First-principles data

SrMn<sub>2</sub>As<sub>2</sub> (I4/mmm, #139) (external pressure of 0.5 GPa) was studied in PBEsol+SOC (remark: doubtful: the gap is so narrow that the bands may be crossed or inverted), where its computed band gap E<sub>g</sub> equals 0.05 eV. HfAuCu<sub>4</sub> (F-43m, #216) (external pressure of 4 GPa) was studied in r²SCAN+SOC, where its computed band gap E<sub>g</sub> equals 0.00 eV. Within DFT-HSE06, InGaAl₂N₄ (Amm2) is found to have a computed band gap E<sub>g</sub> of 2.89 eV. Within DFT-HSE06, Y<sub>2</sub>HfO<sub>5</sub> (Pnma, #62) is found to have a computed band gap E<sub>g</sub> of 5.53 eV. ZrN (P-6m2) (no spin) was studied in r²SCAN+rVV10, where its computed band gap E<sub>g</sub> equals 0.00 eV. Measurements on ZrN (NaCl type, Fm-3m) find a band gap of 0 eV (a metal, no gap). ZrP<sub>2</sub>S<sub>6</sub> (R3, #146) was studied in DFT-HSE06, where its computed band gap E<sub>g</sub> equals 2.72 eV. Within SCAN+rVV10, HfZrS<sub>2</sub>Se<sub>2</sub> (P1, #1) is found to have a computed band gap E<sub>g</sub> of 0.90 eV. Within DFT-HSE06, åkermanite (dicalcium magnesium disilicate) is found to have a computed band gap E<sub>g</sub> of 6.28 eV. As measured, Ca2MgSi2O7 (P-421m) has an optical gap of 7.0 eV (roughly, between 10 K and room temperature, from the excitation spectra of Eu²⁺). Ta<sub>2</sub>W<sub>6</sub>NbCr (Amm2, #38) was studied in DFT-HSE06, where its computed band gap E<sub>g</sub> equals 0.00 eV. ZrH2Se (R3m) was studied in DFT-HSE06, where its computed band gap E<sub>g</sub> equals 0.91 eV. Within DFT-HSE06, Hg2BeSTe2 (I-4m2) is found to have a computed band gap E<sub>g</sub> of 0.90 eV. Within DFT-HSE06, LaTiNbO<sub>6</sub> (P2<sub>1</sub>2<sub>1</sub>2<sub>1</sub>, #19) is found to have a computed band gap E<sub>g</sub> of 4.52 eV. Within DFT-HSE06, BaPbO<sub>2</sub> (P2<sub>1</sub>/c, #14) is found to have a computed band gap E<sub>g</sub> of 2.88 eV. Na<sub>3</sub>GeTaSi<sub>3</sub>O<sub>12</sub> (Ia-3, #206) was studied in DFT-HSE06, where its computed band gap E<sub>g</sub> equals 5.36 eV. Within G0W0 with spin-orbit coupling, Bi<sub>4</sub>O<sub>7</sub> (P-1, #2) is found to have a computed band gap E<sub>g</sub> of 2.35 eV. In the lab, it shows a band gap of 1.82 eV (powder, UV-vis diffuse reflectance). CuGeF4 (C2/c) was studied in mBJ, where its computed band gap E<sub>g</sub> equals 3.20 eV. AgTi<sub>3</sub>S<sub>6</sub> (P-31c, #163) was studied in DFT-HSE06, where its computed band gap E<sub>g</sub> equals 0.00 eV. Within DFT-HSE06, K<sub>6</sub>Cl<sub>5</sub>F (C2/m, #12) is found to have a computed band gap E<sub>g</sub> of 6.56 eV. Within DFT-HSE06, CuZnGaSe3 (P1) (Cm order with 71% unlike pairs) is found to have a computed band gap E<sub>g</sub> of 1.21 eV. Within DFT-HSE06, GdSeBr (Pmmn, #59) is found to have a computed band gap E<sub>g</sub> of 3.27 eV. MgNiFeSnSe<sub>4</sub> (Pmm2, #25) was studied in r²SCAN+rVV10, where its computed band gap E<sub>g</sub> equals 0.00 eV. Within GW (G0W0 from r²SCAN), K2SrCr2O8 (R-3m) is found to have a computed band gap E<sub>g</sub> of 5.49 eV. Sc<sub>3</sub>Ir<sub>2</sub>Tl (P4/mmm, #123) was studied in DFT-r2SCAN, where its computed band gap E<sub>g</sub> equals 0.00 eV. Within sX-LDA, iridium triantimonide (Im-3, #204) is found to have a computed band gap E<sub>g</sub> of 0.00 eV. Within DFT-HSE06, Ti<sub>2</sub>SnS<sub>3</sub>Se<sub>3</sub> (P3m1, #156) (remark: doubtful) is found to have a computed band gap E<sub>g</sub> of 0.23 eV. Ba<sub>4</sub>Te<sub>3</sub>S (P2/c, #13) was studied in DFT-HSE06, where its computed band gap E<sub>g</sub> equals 2.32 eV. Fe2PtB2 (P4/mbm) (on the lattice of Fe2NiB2) was studied in DFT-HSE06, where its computed band gap E<sub>g</sub> equals 0.00 eV. 1T-niobium ditelluride (+1.5% uniaxial deformation along [11-20]) was studied in r²SCAN+D3(BJ), where its computed band gap E<sub>g</sub> equals 0.00 eV. Measurements on unstrained NbTe2 (C2/m) find a band gap of 0 eV (a metal, no gap). Within DFT-HSE06, BaYCuSe<sub>3</sub> (Cmcm, #63) is found to have a computed band gap E<sub>g</sub> of 1.84 eV. Ti<sub>6</sub>CO<sub>3</sub>N<sub>2</sub> (C2/m, #12) was studied in DFT-HSE06, where its computed band gap E<sub>g</sub> equals 0.00 eV. Within G0W0 with spin-orbit coupling, Ca2CdS3 (Fdd2) is found to have a computed band gap E<sub>g</sub> of 4.30 eV. Within DFT-HSE06, La2PdI2 (R-3m) is found to have a computed band gap E<sub>g</sub> of 0.00 eV.